{"compound": "LaSb5O12", "space_group": "R-3m", "system": "C dopant on an O site, Wyckoff position 18h (0.12, 0.88, 0.13)", "method": "HSE06", "transition level above valence band (+4/+2) [eV]": 1.74, "transition level below conduction band (+4/+2) [eV]": 2.96, "transition level above valence band (+2/+1) [eV]": 2.33, "transition level below conduction band (+2/+1) [eV]": 2.37, "transition level above valence band (-1/-2) [eV]": 3.64, "transition level below conduction band (-1/-2) [eV]": 1.06}
{"compound": "HfCo2Ga5", "space_group": "I4/mmm", "method": "r2SCAN", "absorption of a small sphere in water (400 to 700 nm) [μm²/μm³]": 12, "absorption of a small sphere in water (700 to 1350 nm) [μm²/μm³]": 4.9}
{"compound": "Gd2Ni2In", "space_group": "Cmmm", "method": "r2SCAN", "largest spin moment within a sphere [μB]": 7.09}
{"compound": "rock-salt EuSe", "method": "PBE", "lattice constant a [Å]": 6.097, "experiment": "a = 6.2 Å"}
{"compound": "MnP4O11", "space_group": "P21/c", "method": "r2SCAN+U", "density [g/cm³]": 2.68}
{"compound": "CuCoO3", "space_group": "R-3", "method": "r2SCAN", "Neel temperature [K]": 258, "mean field temperature [K]": 313, "magnon bandwidth [meV]": 110}
{"compound": "cubic perovskite CsSnCl3", "system": "r2SCAN+rVV10 optimized structure", "method": "DD-RSH-CAM with spin-orbit coupling", "calculated band gap [eV]": 1.20, "experiment": "band gap = 2.83 eV (cubic perovskite, powder, 300 K, UV-visible diffuse reflectance)"}
{"compound": "La3Ga4Sn2", "space_group": "C2/m", "method": "r2SCAN", "nearest neighbours (Ga–Ga) [Å]": 2.50, "nearest neighbours (Ga–Sn) [Å]": 2.68, "nearest neighbours (La–Ga) [Å]": 3.11}
{"compound": "Ba3Sb4O", "space_group": "P21/c", "method": "r2SCAN+rVV10", "mean Bader charge (Ba) [e]": 1.36, "mean Bader charge (Sb) [e]": -0.66, "mean Bader charge (O) [e]": -1.43}
{"compound": "CaZnAl4", "space_group": "F-43m", "system": "using the CaMgAl4 cell parameters", "method": "AM05", "density of states within about 0.2 eV of the Fermi level [states/eV per atom]": 0.475}
{"compound": "ZnHOF", "space_group": "Pmn21", "method": "G0W0+BSE", "refractive index at 589 nm with excitons": 1.685}
{"compound": "EuBiV2O8", "space_group": "I-4m2", "method": "r2SCAN", "electron density of states mass [m_e]": 22, "effective density of conduction states at 300 K [per cm³]": 2.5e+21, "distance to the next conduction band of its spin [eV]": 2.74, "hole mass [m_e]": 1.8, "hole density of states mass [m_e]": 2.8, "effective density of valence states at 300 K [per cm³]": 1.2e+20}
{"compound": "CaNi3Zn2", "space_group": "Cmmm", "system": "(131) facet, spin polarization neglected", "method": "r2SCAN", "surface energy [J/m²]": 1.50}
{"compound": "NiCoO3", "space_group": "P-1", "method": "r2SCAN+U", "elastic constant (C44) [GPa]": 111, "elastic constant (C55) [GPa]": 111, "elastic constant (C66) [GPa]": 116, "elastic constant (C14) [GPa]": 5.5, "elastic constant (C15) [GPa]": 1.5, "elastic constant (C16) [GPa]": -7.5}
{"compound": "La2MgZn4Al3", "space_group": "P-4m2", "method": "r2SCAN", "interband ε2 (0.5 eV)": 51, "interband ε2 (0.75 eV)": 26, "interband ε2 (1 eV)": 22, "interband ε2 (1.25 eV)": 25, "interband ε2 (1.5 eV)": 24, "interband ε2 (2 eV)": 25}
{"compound": "TaNbMn2", "space_group": "P4/mmm", "method": "r2SCAN", "quadrupole coupling size (Nb) [MHz]": 5.63, "highest NQR line (Nb) [MHz]": 0.939, "field gradient Vzz (Mn) [×10²¹ V/m²]": 0.58, "field gradient's asymmetry (Mn)": 0.94, "quadrupole coupling size (Mn) [MHz]": 4.64, "highest NQR line (Mn) [MHz]": 1.24}
{"compound": "lanthanum oxyfluoride (100)/cobalt(II) fluoride (100) junction", "method": "r2SCAN+rVV10", "work of separation [J/m²]": 1.11, "shortest distance across [Å]": 1.85, "interface dipole [eV]": -2.02}
{"compound": "MgMoF6", "space_group": "Fm-3m", "method": "MACE-MPA-0 (machine-learned potential)", "remark": "without LO-TO splitting", "highest zone-center phonon frequency [cm⁻¹]": 584}
{"compound": "Ti5IrGa2", "space_group": "I4/mmm", "method": "PBEsol", "formation energy [eV per atom]": -0.54}
{"compound": "Ca2YBiO6", "space_group": "R-3", "method": "r2SCAN", "formation energy [eV per atom]": -2.64}
{"compound": "ZrP2O7", "space_group": "Pnnm", "system": "S on O's site, site 8h at 0.2 0.93 0.27", "method": "HSE06", "remark": "The perfect crystal gains by a distortion that a defect or a carrier set off in another calculation, so it is probably unstable at 0 K, and these numbers are for the undistorted form", "transition level above valence band (+2/+1) [eV]": 0.62, "transition level below conduction band (+2/+1) [eV]": 5.45, "transition level above valence band (+1/0) [eV]": 1.44, "transition level below conduction band (+1/0) [eV]": 4.63, "transition level above valence band (0/-1) [eV]": 5.94, "transition level below conduction band (0/-1) [eV]": 0.13}
{"compound": "Cs3LaSm2S6", "space_group": "C2/m", "method": "r2SCAN+rVV10", "remark": "4f levels left out", "calculated least direct gap [eV]": 2.72}
{"compound": "CuCo2GaTe4", "space_group": "I-42m", "method": "r2SCAN", "remark": "not the ground state; doubtful", "volume [Å³ per atom]": 24.6}
{"compound": "TiB", "space_group": "I41/amd", "method": "r2SCAN", "formation energy [eV per atom]": -0.87, "experiment": "TiB (Pnma): formation enthalpy = -167.2 kJ/mol, or -0.8665 eV/atom (SHS calorimetry)"}